At the GGA-PBEsol level, diamond (C) (ε_biax = +2% in the (001) plane, all other strains zero) shows a min. optical phonon freq. at Γ (imag. as negative) of 1250 cm-1, an average ε∞ of 5.941, a zero-frequency electronic refractive index (directional average) of 2.438 and an optical birefringence (extraordinary minus ordinary) of -0.046. In the lab, unstrained C (diamond, Fd-3m) shows an electronic permittivity of 5.66 (square of optical refractive index) and a refractive index of 2.42 (at 514.5 nm). In the lab, unstrained C (graphite, P63/mmc) shows a size of the birefringence of 0.5 (single crystal). According to PET-OMat-S+D3(BJ) (machine-learned potential), AgZnPS4 (space group I-4, #82) has a min. optical phonon freq. at Γ (imag. as negative) of 53.47 cm-1, an average lattice thermal conductivity at 300 K of 1.822 W/m·K, a phonon thermal conductivity perpendicular to the c-axis at 300 K of 1.777 W/m·K, a c-axis κ_lat at 300 K of 1.913 W/m·K and an isotropic average of the lattice thermal conductivity tensor at 300 K in the absence of isotopic disorder of 1.831 W/m·K. At the GGA-PBEsol level, AuCuIn2 (space group P-3m1, #164) shows a min. optical phonon freq. at Γ (imag. as negative) of 95.83 cm-1, an e-ph resistivity at 300 K (I ∥ ab) of 7.279 μΩ·cm, a phonon-induced electrical resistivity in the c direction at 300 K of 10.01 μΩ·cm, an electron-phonon coupling parameter of 0.497 and an average distance an electron travels between collisions at 300 K of 11.55 nm. According to GGA-PBEsol, B4 MgO has a min. optical phonon freq. at Γ (imag. as negative) of 190.9 cm-1, an average lattice thermal conductivity at 300 K of 96.03 W/m·K, a phonon thermal conductivity perpendicular to the c-axis at 300 K of 87.07 W/m·K, a c-axis κ_lat at 300 K of 114.0 W/m·K and an isotropic average of the lattice thermal conductivity tensor at 300 K in the absence of isotopic disorder of 105.5 W/m·K. As measured, MgO (Fm-3m) has a thermal conductivity of 40 W/(m K) (ceramic, 298 K, approximate typical value, dense, fine-grained). As measured, MgO (cubic, Fm-3m) has a thermal conductivity of 37.7 W/(m K) (311 K). As measured, MgO (magnesia, Fm-3m) has a thermal conductivity of 37 W/(m K) (298 K). According to GGA-PBEsol, β-cristobalite SiO2 (space group I-42d, #122) has a min. optical phonon freq. at Γ (imag. as negative) of 125.2 cm-1. According to GGA-PBEsol, NaN3 (space group R-3m, #166) (under 6 GPa) has a min. optical phonon freq. at Γ (imag. as negative) of 147.4 cm-1. At the GGA-PBEsol level, Ta3W3Al2 (space group R32, #155) shows a min. optical phonon freq. at Γ (imag. as negative) of 70.17 cm-1. According to GGA-PBE, cotunnite-type CaH2 (ε_biax = -2.4% in the (010) plane, all other strains zero) has a min. optical phonon freq. at Γ (imag. as negative) of 126.0 cm-1, an average ε∞ of 4.524 and a zero-frequency electronic refractive index (directional average) of 2.127. At the r²SCAN level, fluorite-type LaH2 (space group Fm-3m, #225) (+3% equibiaxial strain in (001)) shows a min. optical phonon freq. at Γ (imag. as negative) of 770.0 cm-1, an e-ph resistivity at 300 K (I ∥ ab) of 25.32 μΩ·cm, a phonon-induced electrical resistivity in the c direction at 300 K of 21.36 μΩ·cm, an electron-phonon coupling parameter of 0.272 and an average distance an electron travels between collisions at 300 K of 7.505 nm. Experimentally, unstrained LaH2 (Fm-3m) has a resistivity of 30 μΩ cm (295 K). According to GFN1-xTB (tight binding), Ga3AlN4 (space group P3m1) has a min. optical phonon freq. at Γ (imag. as negative) of 72.46 cm-1. According to EAM (force field), L11 PtCu (uniaxial [0001] strain of +1.5%) has a min. optical phonon freq. at Γ (imag. as negative) of 87.72 cm-1. According to SevenNet-l3i5 (machine-learned potential), HfTa2C3 (space group I4/mmm, #139) has a min. optical phonon freq. at Γ (imag. as negative) of 103.0 cm-1. At the GGA-PBEsol level, TaMoC2 (space group P-3m1, #164) (in the TaNbC2 lattice) shows a min. optical phonon freq. at Γ (imag. as negative) of 132.2 cm-1. At the PET-MAD-S 1.6 (machine-learned potential) level, PbCdGeTe4 (space group I-4) shows a min. optical phonon freq. at Γ (imag. as negative) of 22.45 cm-1. At the GGA-PBEsol level, ordered Sn0.5Ge0.25Si0.25 (space group P-4m2, #115) shows a min. optical phonon freq. at Γ (imag. as negative) of 55.32 cm-1. At the r²SCAN level, ordered InP0.5As0.5 (space group R-3m, #166) shows a min. optical phonon freq. at Γ (imag. as negative) of 85.42 cm-1. At the GGA-PBEsol level, TiNi2B (space group Fm-3m) shows a min. optical phonon freq. at Γ (imag. as negative) of 115.4 cm-1. According to GGA-PBEsol, LiF (uniaxial [001] strain of +0.5%) has a min. optical phonon freq. at Γ (imag. as negative) of 287.8 cm-1. According to EAM (force field), NiAg (space group I41/amd) has a min. optical phonon freq. at Γ (imag. as negative) of 126.4 cm-1. At the GGA-PBEsol level, rock-salt CaO (space group Fm-3m) (+1.2% biaxial strain in the (001) plane) shows a min. optical phonon freq. at Γ (imag. as negative) of 246.5 cm-1. According to PET-OMAD-S (machine-learned potential), ZrSiC2 (space group P6_3mc, #186) has a min. optical phonon freq. at Γ (imag. as negative) of 59.89 cm-1. According to GGA-PBEsol, α-MoB2 (space group P6/mmm) (at 16 GPa) has a min. optical phonon freq. at Γ (imag. as negative) of 332.3 cm-1. At the r²SCAN level, Pb4SSe3 (space group P4/mmm) shows a min. optical phonon freq. at Γ (imag. as negative) of -44.38 cm-1. According to r²SCAN, ZrVGe2 (space group P4/mmm, #123) (remark: doubtful) has a min. optical phonon freq. at Γ (imag. as negative) of 102.7 cm-1. According to GGA-PBEsol, δ′-NbN (+1% equibiaxial strain in (0001)) has a min. optical phonon freq. at Γ (imag. as negative) of 165.7 cm-1, an e-ph resistivity at 300 K (I ∥ ab) of 16.18 μΩ·cm, a phonon-induced electrical resistivity in the c direction at 300 K of 13.02 μΩ·cm, an electron-phonon coupling parameter of 0.200 and an average distance an electron travels between collisions at 300 K of 14.49 nm. Experimentally, unstrained NbN (cubic, Fm-3m) has a resistivity of 58 μΩ cm. Experimentally, unstrained NbN (fcc, Fm-3m) has a resistivity of 78 μΩ cm. Experimentally, unstrained NbN (phase not stated) has an electron–phonon coupling constant of 0.95 (femtosecond pump-probe reflectivity). According to GFN1-xTB (tight binding), ordered AlP0.5As0.25Sb0.25 (space group Pmm2, #25) (uniaxial [001] strain of +3%) has a min. optical phonon freq. at Γ (imag. as negative) of 38.89 cm-1. According to GGA-PBEsol, InGaNAs (space group P3m1, #156) has a min. optical phonon freq. at Γ (imag. as negative) of 39.52 cm-1. According to GGA-PBEsol, ilmenite CdTiO3 (space group R-3, #148) has a min. optical phonon freq. at Γ (imag. as negative) of 111.8 cm-1, an average lattice thermal conductivity at 300 K of 5.731 W/m·K, a phonon thermal conductivity perpendicular to the c-axis at 300 K of 5.928 W/m·K, a c-axis κ_lat at 300 K of 5.336 W/m·K and an isotropic average of the lattice thermal conductivity tensor at 300 K in the absence of isotopic disorder of 5.778 W/m·K. At the GGA-PBE level, 2H-SiC shows a min. optical phonon freq. at Γ (imag. as negative) of 261.7 cm-1. At the Stillinger-Weber (force field) level, ordered Cd0.5Hg0.5S0.5Se0.5 (space group P3m1, #156) shows a min. optical phonon freq. at Γ (imag. as negative) of 64.76 cm-1. At the PET-OMat-S (machine-learned potential) level, TiMoN (space group I4_1md, #109) shows a min. optical phonon freq. at Γ (imag. as negative) of 121.3 cm-1. According to PBE+D3(BJ), 2H-SnS2 (+1% equibiaxial strain in (0001)) has a min. optical phonon freq. at Γ (imag. as negative) of 197.2 cm-1.